Computed values

Within r²SCAN+rVV10, the (110) face of tetragonal NbMoMn4AlSn (space group P4/mmm) is found to have a surface energy of 1.99 J/m^2.
Within r²SCAN+U+rVV10, tetragonal K2CrI4 (space group I4/mmm) is found to have an ε_2^inter(0.5 eV) of 3.4, an ε_2^inter(0.75 eV) of 1.9, an ε_2^inter(1 eV) of 0.52, an ε_2^inter(1.25 eV) of 0.21, an ε_2^inter(1.5 eV) of 0.09 and an ε_2^inter(2 eV) of 0.34.
Ba2Rh2Ga3 (space group C2/m) was studied in r²SCAN, where its atomic volume equals 23.0 Å^3/atom.
Within r²SCAN, cubic Ba4SrBi3O12 (space group Im-3m) is found to have a modulus of elasticity in shear of 59.8 GPa, an E-modulus of 152 GPa, a Poisson ratio (ν) of 0.27, a ρ_calc of 7.27 g/cm³, a bulk modulus of 111 GPa and an A_U of 0.42.
LaCu2In2 (space group C2/m) was studied in r²SCAN, where its heat of formation equals -0.38 eV/atom.
monoclinic C12H8Ca2O6 (space group P21/c) was studied in r²SCAN+rVV10, where its modulus of elasticity in shear equals 16.3 GPa, its E-modulus equals 42.7 GPa, its Poisson ratio (ν) equals 0.31, its ρ_calc equals 1.97 g/cm³, its bulk modulus equals 30.5 GPa and its A_U equals 3.0.
Within r²SCAN, tetragonal Pt9InAl2 (space group P4/mmm) is found to have an ε_2^inter(3 eV) of 14 and an ε_2^inter(5 eV) of 7.1.
Within PET-OMAD-S (machine-learned potential), Heusler TiRu2Al (space group Fm-3m) is found to have a min. optical phonon freq. at Γ (imag. as negative) of 213.6 cm⁻¹.
Within HSE, Ag replacing In in tetragonal Hf2Nb2In (space group I4/mmm) (1 out of 5) is found to have a DOS near E_F (about ±0.4 eV) of 0.742 states/eV per atom.
Within HSE, monoclinic C6H5NS4 (space group P21/c) is found to have a computed energy band gap of 2.97 eV.
Within r²SCAN+rVV10, Rb2CeSc2S6 (space group C2/m) (remark: without LO-TO splitting) is found to have a highest optical phonon frequency at Γ of 319 cm⁻¹.
Within SCAN, Ba2Fe2O5 (space group P4/mmm) (remark: not the ground state) is found to have a DOS near E_F (about ±0.2 eV) of 0.343 states/eV per atom, a spin polarisation near the Fermi level of -69.82 % and a largest local magnetic moment (spin contribution) of 3.942 μ_B. As measured, BaFeO2.5 (monoclinic vacancy-ordered perovskite, P21/c) has an ordered moment of 3.8 μB (for Fe, 300 K, neutron powder diffraction).
Fr2PdPo2 (space group Immm) was studied in r²SCAN shifted to the HSE06 gap + spin-orbit coupling, where its computed absorption onset relative to the band gap equals 0.92 eV, its photon energy hν at the 10 per micron onset of direct absorption equals 1.38 eV, its direct absorption coefficient at 589 nm equals 33 per μm and its limiting efficiency of a 0.5-micrometre-thick solar cell based on the direct absorption spectrum equals 2.8 %.
The (100) face of NaCl-type PaAs was studied in r²SCAN+rVV10, where its surface energy equals 1.34 J/m^2.
orthorhombic Li3SnGe2 (space group Cmcm) was studied in r²SCAN, where its second-largest principal plasma energy ħω_p as a fraction of the largest equals 0.44, its fraction of incident solar radiation absorbed by a flat surface equals 41 %, its visible light transmission (VLT) at 10 nm film thickness equals 34 %, its negative of the ratio of the real to the imaginary part of the permittivity at 633 nm equals 0.00, its 633 nm reflectivity equals 58 % and its polarization-dependent reflectance difference (633 nm) equals 54 points.
Within r²SCAN + spin-orbit coupling, monoclinic YSc3S6 (space group P21/m) (remark: The undoped crystal's own electrons and holes change the coefficient by 10 μV/K or more up to 10¹⁸ per cm³ at 900 K, and the second set's often at heavier doping and lower temperature too. Those values hang on the gap, and on giving electrons and holes the same relaxation time. r2SCAN usually makes a gap too narrow. HSE06 gives these bands a gap of 1.55 eV) is found to have a thermopower S (undoped, best-conducting direction, 600 K) of 656 uV/K, a thermopower S (undoped, best-conducting direction, 900 K) of 443 uV/K, an intrinsic S at T = 600 K along the principal axis with the second-largest σ of -469 uV/K, an intrinsic S at T = 900 K along the principal axis with the second-largest σ of -324 uV/K and a S (undoped, third-best conducting axis, 900 K) of 106 uV/K.